Computed values

Compound  Space group  Case  Functional  Result  experimental value
rock-salt YS  Fm-3m, #225  uniaxial strain ∥ [110]: +2%  PBE  volume 21 Å³/atom  unstrained YS (Fm-3m): volume 20.65 Å³/atom (diffraction)
elpasolite ScKRb<sub>2</sub>F<sub>6</sub>  Fm-3m, #225  -  HSE06  formation energy -3.4 eV/atom  -